{"formula": "PrH₂Cl", "sg": "R3̄m", "xc": "HSE06", "remark": "4f levels left out", "calculated energy gap [eV]": 2.62}
{"formula": "LiNbFe₂P₂", "sg": "P4mm", "xc": "r²SCAN", "calculated energy gap [eV]": 0.00}
{"formula": "Ge₂S₃I₂", "sg": "P3̄", "xc": "r2SCAN+rVV10", "calculated energy gap [eV]": 2.64}
{"formula": "SrPmAgTe₃", "sg": "P2₁/m", "xc": "HSE06", "remark": "4f levels left out", "calculated energy gap [eV]": 1.15}
{"formula": "Y₄AlS₃", "sg": "I4/mmm", "xc": "WC", "calculated energy gap [eV]": 0.00}
{"formula": "Ti2AgAl3", "sg": "P3m1", "xc": "rSCAN", "calculated energy gap [eV]": 0.00}
{"formula": "Tl₂CdZnF₆", "sg": "P4/mmm", "case": "at 4 GPa", "xc": "B3PW91", "remark": "doubtful: the step to a band edge, which was taken from another method's bands, may not hold here", "calculated energy gap [eV]": 5.27}
{"formula": "TaCoSi", "sg": "R3̄m", "xc": "LDA", "remark": "doubtful: the gap is so narrow that the bands may be crossed or inverted", "calculated energy gap [eV]": 0.05}
{"formula": "LiAuP2", "sg": "C2/m", "xc": "r²SCAN", "calculated energy gap [eV]": 0.41}
{"formula": "Ga₃AsSb₂", "sg": "P3m1", "case": "at 8 GPa", "xc": "HSE06", "calculated energy gap [eV]": 0.35}
{"formula": "KUO2S", "sg": "P4mm", "xc": "HSE06", "calculated energy gap [eV]": 3.05}
{"formula": "Sr₂YTaO₆", "sg": "P2₁/c", "xc": "HSE06", "calculated energy gap [eV]": 5.50, "expt.": "optical gap 4.7 eV (at room temperature, from the onset of optical absorption)"}
{"formula": "Ca2La2O5", "sg": "Cmce", "xc": "HSE06", "calculated energy gap [eV]": 4.98}
{"formula": "CSe2", "sg": "Pa-3", "case": "at 1 GPa", "xc": "HSE06+D3", "calculated energy gap [eV]": 3.19}
{"formula": "Zn₂BeTe₃", "sg": "Cmc2₁", "xc": "HSE06", "calculated energy gap [eV]": 2.62}
{"formula": "TiMo3", "sg": "P21/m", "case": "(010) surface, 4.4 Å film", "xc": "LDA", "calculated energy gap [eV]": 0.00}
{"formula": "RbLiPbO3", "sg": "P21/m", "xc": "HSE06", "calculated energy gap [eV]": 2.67}
{"formula": "monoclinic InTaO₄", "case": "on the r2SCAN structure", "xc": "CAM-B3LYP", "calculated energy gap [eV]": 8.49}
{"formula": "Mg3(OH)2F4", "sg": "Pnnm", "xc": "HSE06", "calculated energy gap [eV]": 7.86}
{"formula": "PbMgF₄", "sg": "Cmcm", "xc": "B1WC", "calculated energy gap [eV]": 6.48}
{"formula": "Ba₂AlNbO₆", "sg": "Fm3̄m", "case": "+2% biaxial strain in the (111) plane", "xc": "HSE06", "calculated energy gap [eV]": 4.43}
{"formula": "Cu₂CdGeSeSTe₂", "sg": "Cm", "xc": "HSE06", "calculated energy gap [eV]": 0.69}
{"formula": "Pb₂Ge(SeO₃)₄", "sg": "P2₁/c", "xc": "HSE06", "calculated energy gap [eV]": 4.69, "expt.": "Pb2Ge(SeO3)4 (monoclinic): band gap 4.1 eV"}
{"formula": "Mo₂N", "sg": "R3̄m", "case": "at 2 GPa", "xc": "HISS", "calculated energy gap [eV]": 0.00, "expt.": "Mo2N (phase not stated) at ambient pressure: band gap 0 eV (a metal, no gap)"}